Computed values

| crystal | space group | experiment | theory | result |
|---|---|---|---|---|
| Cu3Au-type NbIr3 | - | - | PET-OMAD-S (machine-learned potential) | lowest optical phonon frequency at Γ (imaginary shown as negative) 136.0 cm⁻¹; linear CTE α_avg (300 K) 6.030 ×10⁻⁶ K⁻¹; mode-averaged Grüneisen parameter at room temperature 2.039; molar heat capacity at constant pressure and 300 K 96.24 J/(mol K); standard entropy at 298.15 K 135.40 J/(mol K) |
| CdO | Pm-3n, no. 223 | CdO (Fm-3m): linear thermal expansion coefficient = 14.33 10⁻⁶/K (305 to 1005 K), heat capacity = 43.4 J/(mol K) (298.15 K, evaluated compilation); CdO (monteponite, Fm-3m): standard entropy = 54.8 J/(mol K) (298.15 K) | r2SCAN meta-GGA | lowest optical phonon frequency at Γ (imaginary shown as negative) 46.34 cm⁻¹; linear CTE α_avg (300 K) -0.403 ×10⁻⁶ K⁻¹; mode-averaged Grüneisen parameter at room temperature -0.060; molar heat capacity at constant pressure and 300 K 42.54 J/(mol K); standard entropy at 298.15 K 59.02 J/(mol K) |
| ordered InP0.25As0.75 | P-4m2, no. 115 | - | r2SCAN meta-GGA | lowest optical phonon frequency at Γ (imaginary shown as negative) 49.96 cm⁻¹; linear CTE α_avg (300 K) 5.361 ×10⁻⁶ K⁻¹; mode-averaged Grüneisen parameter at room temperature 0.690; molar heat capacity at constant pressure and 300 K 47.10 J/(mol K); standard entropy at 298.15 K 73.24 J/(mol K) |
| HfTi3CN3 | Pm-3m, no. 221 | - | DFT (PBEsol) | lowest optical phonon frequency at Γ (imaginary shown as negative) 203.0 cm⁻¹; linear CTE α_avg (300 K) 6.282 ×10⁻⁶ K⁻¹; mode-averaged Grüneisen parameter at room temperature 1.773; molar heat capacity at constant pressure and 300 K 150.08 J/(mol K); standard entropy at 298.15 K 126.32 J/(mol K) |
| trigonal Ti2C | R-3m, no. 166 | - | PET-OMAD-S (machine-learned potential) | lowest optical phonon frequency at Γ (imaginary shown as negative) 261.1 cm⁻¹; linear CTE α_avg (300 K) 2.402 ×10⁻⁶ K⁻¹; mode-averaged Grüneisen parameter at room temperature 0.374; molar heat capacity at constant pressure and 300 K 56.34 J/(mol K); standard entropy at 298.15 K 50.58 J/(mol K) |
| ordered GaP0.25As0.75 | P-4m2, no. 115 | - | r2SCAN meta-GGA | lowest optical phonon frequency at Γ (imaginary shown as negative) 72.56 cm⁻¹; linear CTE α_avg (300 K) 5.885 ×10⁻⁶ K⁻¹; mode-averaged Grüneisen parameter at room temperature 0.789; molar heat capacity at constant pressure and 300 K 45.86 J/(mol K); standard entropy at 298.15 K 60.74 J/(mol K) |
| TiHf2B6 | P6/mmm | - | r2SCAN meta-GGA | lowest optical phonon frequency at Γ (imaginary shown as negative) 191.6 cm⁻¹; linear CTE α_avg (300 K) 4.920 ×10⁻⁶ K⁻¹; mode-averaged Grüneisen parameter at room temperature 1.387; molar heat capacity at constant pressure and 300 K 141.84 J/(mol K); standard entropy at 298.15 K 112.05 J/(mol K) |
| BaSe | P63/mmc | - | r2SCAN meta-GGA | lowest optical phonon frequency at Γ (imaginary shown as negative) 74.17 cm⁻¹; linear CTE α_avg (300 K) 14.67 ×10⁻⁶ K⁻¹; in-plane (⊥ c) coefficient of linear thermal expansion at room temperature 14.81 ×10⁻⁶ K⁻¹; linear expansion coefficient α_∥c at room temperature 14.40 ×10⁻⁶ K⁻¹; mode-averaged Grüneisen parameter at room temperature 1.456; molar heat capacity at constant pressure and 300 K 49.86 J/(mol K) |